HfBe5 [P6/mmm] was studied in HSE06 + spin-orbit coupling, where its Seebeck coefficient S_a of the undoped material at 300 K equals 10 uV/K, its Seebeck coefficient S_a of the undoped material at 600 K equals 16 uV/K, its Seebeck coefficient S_a of the undoped material at 900 K equals 18 uV/K, its intrinsic S_cc(300 K) equals 9 uV/K, its intrinsic S_cc(600 K) equals 16 uV/K and its intrinsic S_cc(900 K) equals 19 uV/K. Experiment gives unstrained PtCo (P4/mmm) a net moment of 1.2 μB/atom. Within r2SCAN, fct PtCo (under biaxial strain of -2.25% in the (001) plane, other dimensions fixed) is found to have a total magnetic moment per atom of 1.19 μ_B/atom. Nb4Ta2Si5 [No. 72] was studied in r2SCAN, where its absorption cross section per unit volume of a small sphere in water from 400 to 700 nm equals 11 μm²/μm³ and its absorption cross section per unit volume of a small sphere in water from 700 to 1350 nm equals 4.9 μm²/μm³. AgNi2Mg6 [No. 164] was studied in r2SCAN, where its formation enthalpy equals -0.03 eV per atom. Within r2SCAN+rVV10, Zn4MgS5 [No. 156] is found to have a shear modulus μ of 30 GPa and a Young modulus of 80 GPa. The (103) face of Ni2DyP2 [No. 139] (outermost layer Ni, subsurface P) was studied in r2SCAN, where its outward shift δz of outer Ni atoms with respect to mid-slab equals -0.36 angstrom. AlCuTm [No. 189] was studied in r2SCAN, where its electronic DOS at the Fermi energy equals 0.56 per eV per atom. Ag4MgCa2Sr [No. 166] was studied in r2SCAN, where its C11 equals 58.1 GPa, its C12 equals 38.8 GPa, its C13 equals 23.8 GPa, its C33 equals 27.6 GPa, its C44 equals 9.0 GPa and its C14 equals 1.5 GPa. Within r2SCAN+rVV10, Au2K3RbAs2 [No. 6] (T/K = 300) is found to have a cutoff frequency for 50% of the phonon heat transport of 26 cm-1 and a cutoff frequency for 90% of the phonon heat transport of 94 cm-1. Within r2SCAN+rVV10, the (100) face of W2MnSe2S4 [No. 7] (outermost layer S, subsurface W, S and S, from the bulk band edges) is found to have a surface electron affinity of 4.62 eV. InMg4Sr [No. 51] was studied in r2SCAN, where its plasma frequency ω_p equals 3.43 eV, its Fermi velocity v_F (rms) equals 6.08 ×10⁵ m/s, its figure of merit ρ_0λ equals 27.3 ×10⁻¹⁶ Ω m², its minimum unscreened plasma frequency equals 2.80 eV, its maximum plasma energy ħω_p equals 3.79 eV and its resistivity–mean free path product along the best axis equals 22.8 ×10⁻¹⁶ Ω m². S vacancy in CuGaOS [P21/c] (in the growth that favours it most) was studied in r2SCAN with HSE06 band edges (remark: further charges may be stable), where its formation energy for E_F in the middle of the band gap equals 1.53 eV. Within r2SCAN, Zn8Au2Pt [No. 12] is found to have a computed band gap including spin-orbit coupling of 0.00 eV. Within r2SCAN+U+rVV10, Ra2Cu2O5 [Pna21] is found to have a shear modulus μ of 19 GPa and a Young modulus of 50 GPa. Within r2SCAN, AlO [No. 71] is found to have a computed band gap E_g of 2.23 eV. PdMg6O8 [No. 225] was studied in HSE06, where its ε_inf equals 3.52, its index of refraction equals 1.87, its optical birefringence equals 0.000, its electronic zero-frequency reflectivity R(0) equals 0.093 and its α_e equals 16.3 Å³ per formula unit. GaBaPO [No. 156] (T/K = 300) was studied in r2SCAN, where its cutoff frequency for 50% of the phonon heat transport equals 49 cm-1 and its cutoff frequency for 90% of the phonon heat transport equals 146 cm-1. Within r2SCAN, Al12Cu7Sr2 [No. 147] is found to have a hyperbolic window width of 0.00 eV and a ⟨ε_2^inter⟩ (800–2500 nm) of 54. Within r2SCAN+U, Mn2Sb2O7 [No. 152] is found to have a basal-plane hole effective mass of 6.1 m₀ and an effective hole mass along the crystallographic c axis of 3.1 m₀. Ga2ZnPt2PdZr3 [No. 38] was studied in r2SCAN, where its EFG tensor eigenvalue V_zz for Pd equals 7.88 ×10²¹ V/m², its asymmetry parameter of the electric field gradient at Pd equals 0.28, its modulus of the palladium nuclear quadrupole coupling e²Qq/h equals 126 MHz, its frequency of the uppermost Pd NQR line equals 37.2 MHz, its EFG tensor eigenvalue V_zz for Zn equals 2.00 ×10²¹ V/m² and its asymmetry parameter of the electric field gradient at Zn equals 0.90. Within HSE06+D3, Cu5Ge2Se7 [No. 5] is found to have a formation enthalpy of -0.29 eV per atom. C on N's site next to Cd on Ga's site in wurtzite GaN [P63mc] was studied in HSE06 (remark: C_N–Cd_Ga(+4) may not be converged; the host may rearrange around C_N(+3)), where its E_b ((C_N-Cd_Ga)^{4+} formed from C_N^{3+} + Cd_Ga^{+}, energy released on pairing) equals 4.55 eV. Within r2SCAN, the dilute O_C defect in AlCr2C MAX phase is found to have a dissolution energy at saturation of 2.92 eV and a relaxation volume ΔV_rel of 3.4 Å³ per solute atom. Ag2SrBaP2 [No. 164] (-2.4% (0001) biaxial strain) was studied in PET-MAD-S 1.6 (machine-learned potential), where its lowest Γ-point phonon frequency excluding acoustic modes (imaginary reported as negative) equals 78.39 cm-1.